DFT results

| crystal | space group | system | theory | V/N [Å3/atom] | experiment |
|---|---|---|---|---|---|
| Cs3LaSb2 | No. 72 | - | r²SCAN+rVV10 | 51.9 | - |
| Br4FeLi2 | No. 65 | - | r2SCAN | 23.2 | - |
| BrITe8 | No. 1 | - | rev-vdW-DF2 | 34.3 | - |
| Ni7O8 | No. 12 | - | PBE+U | 10.1 | - |
| AsInO4 | No. 63 | no spin | r2SCAN | 13.1 | - |
| zinc blende CdTe | - | - | LDA | 32.9 | volume = 34.01 Å³/atom (diffraction) |
| AsPdY | No. 186 | - | r2SCAN | 19.9 | - |
| α-Mg3Sb2 | - | at 1 GPa | PET-OMAD-S (machine-learned potential) | 25.2 | Mg3Sb2 (P-3m1) at ambient pressure: volume = 26.18 Å³/atom (diffraction) |
| AgB2CuSe4 | No. 82 | - | r2SCAN | 18.1 | - |
| HfO8Si2Sn | No. 8 | - | PBEsol | 10.1 | - |
| RbYS2 | R-3m | - | SevenNet-l3i5 (machine-learned potential) | 27.8 | volume = 26.95 Å³/atom (302 K, diffraction) |
| cubic NiP2 | No. 205 | - | PBEsol | 13.1 | NiP2 (C2/c): volume = 14.50 Å³/atom (diffraction) |
| SnTeTh | No. 129 | - | r2SCAN | 30.0 | - |
| rock salt ClNa | No. 225 | - | LDA | 20.4 | volume = 22.43 Å³/atom (diffraction) |
| Ni3AsP2 | Cmc21 | no spin | r2SCAN | 12.9 | - |
| Al2Pt | No. 139 | - | PET-OMat-S (machine-learned potential) | 15.3 | Al2Pt (Fm-3m): volume = 17.20 Å³/atom (diffraction) |